CeCm₄O₁₀ [No. 139] | hybrid DFT (HSE06) | calculated band gap 0.00 eV
PrIrSb [No. 62] | DFT (r2SCAN) (remark: 4f levels left out) | calculated band gap 0.00 eV
LaCoPO [P4/nmm] | hybrid DFT (HSE06) | calculated band gap 0.00 eV; vs lab value: band gap = 0 eV (metallic, no gap)
Y₅O₄(TeO₃)₂Cl₃ [No. 12] | hybrid DFT (HSE06) | calculated band gap 4.94 eV
MnHfBr₆ [No. 148] | DFT (r2SCAN) | calculated band gap 2.82 eV
Mg₂BeHgZn₂Te₆ [No. 5] | hybrid DFT (HSE06) | calculated band gap 2.09 eV
CsZnSbCl₆ [No. 149] | DFT (r2SCAN) | calculated band gap 3.69 eV
ordered GeSe₀.₈₇₅S₀.₁₂₅ [No. 2], start: r²SCAN | GW (G0W0@r2SCAN) | calculated band gap 1.60 eV
Ba₃V₁.₅As₀.₅O₈ [No. 166], randomly mixed alloy | hybrid DFT (HSE06) | calculated band gap 5.47 eV
Rb₃K₂CuSb₂ [No. 166] | hybrid DFT (HSE06) | calculated band gap 1.55 eV
MgSc₂SnO₆ [No. 146] | evGW0@r2SCAN | calculated band gap 6.22 eV
manganese pyrovanadate [No. 14] | r2SCAN+U | calculated band gap 1.79 eV; vs lab value: Mn2V2O7 (beta, monoclinic thortveitite-like, C2/m): band gap = 1.75 eV (powder, UV-vis diffuse reflectance)